Crystal, Space group, Method, Remark, Result, experiment
trigonal CrPbRbF6, No. 143, r2SCAN+U, -, Curie–Weiss θ -0.92 K, -
FeZrBr6, C2/c, r2SCAN+U+rVV10, -, Curie–Weiss θ -4.6 K, -
monoclinic MoCa2O4F, No. 12, r2SCAN+U, -, Curie–Weiss θ 17 K, -
trigonal MnZnS2, No. 156, r2SCAN meta-GGA, -, Curie–Weiss θ -688 K, -
tetragonal Os2SrF11, No. 140, r2SCAN meta-GGA, -, Curie–Weiss θ 268 K, -
rhombohedral AcMoB2O6, No. 148, r2SCAN+U, -, Curie–Weiss θ 11 K, -
orthorhombic FeGeOSe, No. 29, r2SCAN meta-GGA, -, Curie–Weiss θ -493 K, -
tetragonal VTaLaGe2, No. 119, r2SCAN meta-GGA, "The state that began with all its spins parallel has lost its moments, and lies 21 meV per spin above this order in r2SCAN, which is far less than parallel spins do in the model. So its spins don't follow the model, and none of these values can be relied on", Curie–Weiss θ -147 K, -
cubic VMgCs2F6, No. 225, r2SCAN+U, -, Curie–Weiss θ -0.71 K, -
Sr2MnNbO6, I4/m, r2SCAN+U, -, Curie–Weiss θ -37 K, -
Tl2MgMnO6, R3, r2SCAN meta-GGA, -, Curie–Weiss θ -84 K, -
tetragonal Rh2EuP2, No. 139, r2SCAN+U, -, Curie–Weiss θ -35 K, -
monoclinic Ti4Cr2Ba2O13, No. 12, r2SCAN+U, -, Curie–Weiss θ -38 K, -
triclinic C26H20MnN10O4S2, No. 2, r2SCAN+rVV10, -, Curie–Weiss θ -0.21 K, -
cubic double perovskite IrNiSr2O6, -, r2SCAN+U, -, Curie–Weiss θ 71 K, -
wurtz-kesterite SnCoLi2S4, -, r2SCAN meta-GGA, -, Curie–Weiss θ -5.8 K, -
orthorhombic MnHg3S4, No. 31, r2SCAN+rVV10, -, Curie–Weiss θ -75 K, -
triclinic NiGd6Cl10, No. 2, r2SCAN+rVV10, -, Curie–Weiss θ -190 K, -
tetragonal MoTaSr2O6, No. 87, r2SCAN meta-GGA, -, Curie–Weiss θ -438 K, -
monoclinic CrSr2F8, No. 12, r2SCAN+U, -, Curie–Weiss θ -0.96 K, -
tetragonal Mn2RaSb2, No. 139, r2SCAN meta-GGA, -, Curie–Weiss θ -1730 K; maximum magnon velocity v_max 30 km s⁻¹, -
KTc2O2F9, P2/c, r2SCAN+rVV10, -, Curie–Weiss θ 0.11 K, -
RbBa4F10, I4/mmm, r2SCAN meta-GGA, -, Curie–Weiss θ 170 K, -
monoclinic OsLa2NaO6, No. 14, r2SCAN meta-GGA, -, Curie–Weiss θ -67 K, Curie-Weiss temperature -74 K (from the magnetic susceptibility)
orthorhombic Gd2LiCsO4, No. 63, r2SCAN meta-GGA, -, Curie–Weiss θ -19 K, -
trigonal MnCaTeO6, No. 149, r2SCAN+U, -, Curie–Weiss θ -7.6 K, -
rhombohedral RhZnF6, No. 148, r2SCAN meta-GGA, -, Curie–Weiss θ 0.37 K, -
RaCoOsO6, P312, r2SCAN+U, -, Curie–Weiss θ -32 K, -
Mg2NbVO6, R3, r2SCAN+U, -, Curie–Weiss θ -6.6 K, -
tetragonal NiTlLiF6, No. 102, r2SCAN+U, -, Curie–Weiss θ -2.4 K, -
Ba2FeScO5, P21/m, r2SCAN+U, -, Curie–Weiss θ -34 K, -
monoclinic Ru2Ca4O9, No. 14, r2SCAN meta-GGA, -, Curie–Weiss θ -331 K; width of the magnon spectrum 37 meV; maximum magnon velocity v_max 18 km s⁻¹, -